Simulation summary

* C$_{18}$H$_{16}$Cl$_2$ (space group P$\bar{1}$): r2SCAN+rVV10 average volume per atom 9.7 Å3/atom [experimental value: volume = 10.13 Å³/atom (113 K, diffraction)]
* A15 V$_3$Au, biaxially strained by -1.2% in the (001) plane: PBEsol average volume per atom 13.7 Å3/atom [experimental value: unstrained V3Au (Pm-3m): volume = 15.57 Å³/atom (diffraction)]
* Pt5Ni (space group Cmmm): BEEF-vdW average volume per atom 15.2 Å3/atom
* Sc4SbAs3 (space group Pm-3m): PET-OMAD-S (machine-learned potential) average volume per atom 21.1 Å3/atom
* La$_2$NiRh$_4$As$_3$ (space group P$\bar{4}$m2): r2SCAN average volume per atom 18.1 Å3/atom
* Ba$_2$La$_2$Zn$_{13}$ (space group I4/mmm): r2SCAN+rVV10 average volume per atom 21.6 Å3/atom
* ordered AlP$_{0.2}$Sb$_{0.8}$ (space group R3m), at 3 gigapascals: PBEsol average volume per atom 26.2 Å3/atom
* MnCu$_6$Au$_2$ (space group C2/m): r2SCAN average volume per atom 13.3 Å3/atom
* TaTi$_3$C$_2$N$_2$ (space group I4/mmm): PBEsol average volume per atom 9.9 Å3/atom
* Al$_5$C$_3$N (space group P6$_3$/mmc): HSE06 average volume per atom 11.1 Å3/atom [experimental value: Al5C3N (P63mc): volume = 11.22 Å³/atom (diffraction)]
* C$_7$H$_7$ClCoN$_2$O$_4$ (space group C2/c): r2SCAN+rVV10 average volume per atom 10.1 Å3/atom [experimental value: volume = 10.48 Å³/atom (295 K, diffraction)]
* half-Heusler TiPtSn: revPBE average volume per atom 20.4 Å3/atom [experimental value: volume = 19.48 Å³/atom (diffraction)]